Calculated properties

crystal; space group; case; method; remark; result; lab value
Sr2Y2CP2; C2/m; -; r²SCAN; -; enthalpy of formation -1.06 eV atom⁻¹; -
Zr3Se4Te2; P-3m1; -; r2SCAN+rVV10; -; DOS near E_F (about ±0.2 eV) 0.147 states/eV per atom; -
LaAmI4; C2/c; -; r2SCAN+rVV10 shifted to the HSE06 gap; -; "refractive index at 589 nm for light polarized along c 1.83; index of refraction at 589 nm approximately perpendicular to the bc-plane 2.38; refractive index for 589 nm light polarised parallel to the b-axis 2.56"; -
LaYPS; R3m; -; r²SCAN; -; "lanthanum 5d occupation number per atom 2.1; lanthanum 4f occupation number per atom 0.2; E_F-referenced center of mass of the occupied La 4f partial DOS -2.56 eV; yttrium 4d occupation number per atom 1.9; phosphorus 3p occupation number per atom 3.9; E_F-referenced center of mass of the occupied P 3p partial DOS -2.93 eV"; -
Mg4VRh5; P4/mmm; -; r²SCAN; -; "vanadium electric field gradient (V_zz) 0.88 ×10²¹ V/m²; vanadium electric field gradient (EFG) asymmetry parameter 0.00; magnitude of C_Q(V) 1.11 MHz; highest pure quadrupole resonance frequency of vanadium 0.237 MHz"; -
Cs2Mo3O10; C2/c; -; r2SCANh, of the electrons alone, at long wavelengths; -; "birefringence 0.075; optical refractive index 1.709"; -
Cu3O4; C2/m; -; r²SCAN; -; enthalpy of formation -0.62 eV atom⁻¹; -
HfCuSi2; P4/nmm; -; r²SCAN; -; "unscreened free-carrier plasma energy ħω_p 4.53 eV; lowest principal unscreened plasma frequency 3.66 eV; lowest volume plasmon energy E_p 18.79 eV; solar-weighted absorptance of an optically thick sample 44 %; luminous transmittance T_lum for a 10 nm thin film 22 %; width of the energy range where the principal components of Re ε differ in sign 0.00 eV"; -
BaBiRuO6; P312; at 300 K; r²SCAN; -; "frequency at 50% cumulative lattice thermal conductivity 51 cm-1; frequency at 90% cumulative lattice thermal conductivity 138 cm-1"; -
Gd2YTaO7; Cmcm; -; r²SCAN; -; "Néel temperature 3.6 K; mean-field estimate of the ordering temperature 6.2 K; asymptotic Curie temperature -6.7 K; magnon bandwidth W 0.45 meV; max. magnon speed 0.20 km s⁻¹; velocity of the slowest spin waves 0.10 km s⁻¹"; -
Ta4In; C2/m; -; r²SCAN; -; ρλ along the worst axis 18.1 ×10⁻¹⁶ Ω m²; -
BiFeO3; R3m; -; r2SCAN+U; -; "modulus of rigidity (G) 33.6 GPa; elastic modulus 90.8 GPa; Poisson ratio (ν) 0.35; theoretical density 7.99 g/cm3; bulk modulus B 101 GPa; A^U 6.5"; "BiFeO3 (R3c): bulk modulus = 100 GPa (powder, synchrotron XRD in a diamond anvil cell at room temperature); BiFeO3 (perovskite, R3c): density = 8.331 g/cm³ (from unit-cell volume)"
stannite-type CuZn2GaSe4; -; -; r²SCAN; signs depend on the cell's orientation; "electronic EO coefficient r63^el -2.14 pm/V; electronic EO coefficient r41^el -2.18 pm/V"; -
La2Ag3Al; Fmmm; +4.5% shear strain between [001] and [010]; PET-OMat-S (machine-learned potential); -; "energy relative to the unstrained structure 3.755 meV/atom; shear component of the stress tensor 1.103 GPa"; -
ZnAs2 (zinc diarsenide); P21/c; S at the As position, site 4e at 0.07 0.74 0.89; HSE06; further charges may be stable; "(+/-) defect level above the top of the valence band 0.82 eV; (+/-) defect level below the bottom of the conduction band 0.10 eV"; -
andalusite (Al2SiO5); -; B at the Si position, in the growth that favours it most; r2SCAN with HSE06 band edges; -; defect formation energy at mid-gap 0.33 eV; -